Calculated properties

Task: estimate the PBE+D3(BJ) result for the tungsten molybdenum vanadium sulfide WMo₂VS₈ [Cm].
Answer: enthalpy of formation -0.99 eV per atom

Task: estimate the r2SCAN+D4 result for HgSCN [C2/m].
Answer: enthalpy of formation 0.24 eV per atom

Q: What does r2SCAN+rVV10 give for AgI2 [P21/c]?
A: The enthalpy of formation is -0.14 eV per atom.

Task: estimate the r2SCAN+rVV10 result for a nanosheet of tantalum rhodium telluride TaRhTe₄ (remark: doubtful: it includes the strain energy of another functional's geometry).
Answer: enthalpy of formation -0.38 eV per atom

Q: What does r²SCAN give for NaAu2Al2 [I4/mmm]?
A: The enthalpy of formation is -0.31 eV per atom.

Task: estimate the r²SCAN result for terbium oxyhydroxide [P2₁/m].
Answer: enthalpy of formation -2.88 eV per atom

Task: estimate the r²SCAN result for the lithium palladium telluride LiPdTe [P4/nmm].
Answer: enthalpy of formation -0.69 eV per atom

Task: estimate the r2SCAN+rVV10 result for the copper cobalt bromide CuCoBr₄ [P4̄2c].
Answer: enthalpy of formation -0.45 eV per atom

Task: estimate the r2SCAN+D4 result for BiCl3 [Pnma].
Answer: enthalpy of formation -1.18 eV per atom
Experimentally, BiCl3 (phase not stated) has a formation enthalpy of -379 kJ/mol (298 K).

Task: estimate the r²SCAN result for the titanium zinc indium carbide Ti₄ZnInC₂ [P6̄m2].
Answer: enthalpy of formation -0.69 eV per atom

Q: What does r2SCAN+rVV10 give for the cadmium vanadium oxide CdVO₃ [Pnma]?
A: The enthalpy of formation is -2.16 eV per atom.

Q: What does HSE06 give for RbLiS [P4/nmm]?
A: The enthalpy of formation is -1.29 eV per atom.

Task: estimate the r2SCAN+U result for the cerium ytterbium oxide CeYb₄O₅ [R3̄m].
Answer: enthalpy of formation -3.23 eV per atom

Q: What does r2SCAN+rVV10 give for BeB5Se [C2/m]?
A: The enthalpy of formation is -0.01 eV per atom.

Q: What does r2SCAN+rVV10 give for the rubidium fluoride RbF₃ [Pnnm]?
A: The enthalpy of formation is -1.59 eV per atom.

Q: What does r2SCAN+rVV10 give for the lithium europium fluoride LiEuF₃ [P6₃/mmc]?
A: The enthalpy of formation is -3.65 eV per atom.

Task: estimate the r2SCAN+rVV10 result for CsPd2Br6Cl3 [P-6m2].
Answer: enthalpy of formation -0.63 eV per atom

Task: estimate the r2SCAN+rVV10 result for 6R-lead diiodide.
Answer: enthalpy of formation -0.73 eV per atom
In the lab, PbI2 (P-3m1) shows a formation enthalpy of -175.5 kJ/mol (standard enthalpy quoted from a thermochemical table).

Task: estimate the r2SCAN+rVV10 result for LiNbO3-type FeGaO3 [R3c].
Answer: enthalpy of formation -1.91 eV per atom

Q: What does r2SCAN+D4 give for CdGeCl₄ [P3m1]?
A: The enthalpy of formation is -1.14 eV per atom.

Task: estimate the r²SCAN result for intermetallic La₂NiPd [Amm2] (no spin).
Answer: enthalpy of formation -0.54 eV per atom

Q: What does PBE+D3(BJ) give for B₃N₂P [Imm2] (remark: doubtful: it includes the strain energy of another functional's geometry)?
A: The enthalpy of formation is -0.62 eV per atom.

Task: estimate the r²SCAN result for the cesium palladium mercury oxide CsPd₃HgO₂ [R3̄m].
Answer: enthalpy of formation -0.56 eV per atom

Task: estimate the r²SCAN result for SnGeSe₂ [R3m].
Answer: enthalpy of formation -0.28 eV per atom